The electron affinity of Be is not positive, as its atom forms no stable anion.

Hg has no positive electron affinity: its atomic anion is unbound.

At has an electron affinity of 2.42 eV.

The measured electron affinity of Ga is 0.30 eV.

V has an electron affinity of 0.53 eV.

For Pt, the electron affinity is 2.13 eV.